Computed values

[SCAN] VRh3 [Pm-3m]: cell volume per atom = 13.2 Å³ per atom [experiment: volume 13.66 Å³/atom (diffraction)]
[r2SCAN] Y3CuGeS7 [P6_3] (remark: signs depend on the cell's orientation): ionic contribution to the Pockels coefficient r33 = 0.76 pm/V, ionic contribution to the Pockels coefficient r13 = -1.07 pm/V, ionic contribution to the Pockels coefficient r51 = -0.31 pm/V, ionic contribution to the Pockels coefficient r41 = -0.04 pm/V
[r2SCAN] ordered Sn0.5Ge0.5Te0.5Se0.5 [Cm]: modulus of elasticity in shear = 20 GPa, elastic modulus = 48 GPa
[r2SCAN + spin-orbit coupling] Li2TlPSe4 [I-42m]: energy separation of the spin-split valence bands = 36 meV, spin-splitting coefficient α_VB = 0.11 eV Å, conduction band spin-splitting energy = 2 meV, linear spin-splitting coefficient of the conduction band = 0.10 eV Å
[r2SCAN] Sr2MnIr3Ge4 [P-4m2]: 4d-projected local density of states at the Fermi level per eV per strontium atom = 0.39, 3d-projected local density of states at the Fermi level per eV per manganese atom = 0.54, 5d-projected local density of states at the Fermi level per eV per iridium atom = 0.66, 4s-projected local density of states at the Fermi level per eV per germanium atom = 0.048, 4p-projected local density of states at the Fermi level per eV per germanium atom = 0.41
[r2SCAN+rVV10 shifted to the HSE06 gap] CsRuBr6 [F-43m]: zero-frequency electronic refractive index = 2.52, high-frequency dielectric constant = 6.33, RI at 589 nm = 1.87, photon energy at which the direct absorption coefficient reaches 1 μm⁻¹ = 1.25 eV, computed E_onset − E_g = 0.30 eV, photon energy at which the direct absorption coefficient reaches 10 μm⁻¹ = 1.48 eV
[r2SCAN] AlN [F-43m]: Al RMS displacement per axis at 298 K = 0.055 Å, N RMS displacement per axis at 298 K = 0.058 Å
[r2SCAN+rVV10] VAg2As2 [R-3m]: computed band gap = 0.00 eV
[PET-MAD-S 1.6 (machine-learned potential)] RbICl6 [R-3m]: cell volume per atom = 31.2 Å³ per atom
[r2SCAN] MgPt4 [I4/m]: μ_Pt = 0.12 μB
[r2SCAN+DMFT at 600 K with a fixed double counting, paramagnetic, with an assumed rate for phonons] MnGe5Te6Se [R3m], double counting: fixed, bands: r2scan, kelvin: 600 (remark: with mostly assumed scattering): dc resistivity ρ at T = 600 K (DMFT) = 188 micro-ohm cm, S (DMFT, 600 K) = 27 μV K⁻¹
[r2SCAN] Rh2CoSn [I4/mmm], (001) surface, ending in half a plane of CoSn over 2 Rh: local magnetic moment of the topmost Co atoms = 2.27 μB, local magnetic moment of the topmost Rh atoms = 0.41 μB
[r2SCAN+rVV10] BaBiAs2 [C2/m]: As–As nearest-neighbor distance = 2.46 Å, minimum Bi–As interatomic distance = 2.76 Å, minimum Ba–As interatomic distance = 3.31 Å
[r2SCAN] PtPbBiO6 [P312] (remark: without LO-TO splitting): highest phonon wavenumber at q = 0 (without LO–TO splitting) = 562 1/cm
[r2SCAN+rVV10] film of cubic HfRu(110) on orthorhombic YBO3(100): minimum interfacial distance = 2.32 Å, interface dipole potential = 2.42 eV
[r2SCAN+U] ordered K0.5Na0.5MnF3 [Cm]: minimum Mn–F interatomic distance = 2.10 Å, minimum Na–F interatomic distance = 2.36 Å, minimum K–F interatomic distance = 2.55 Å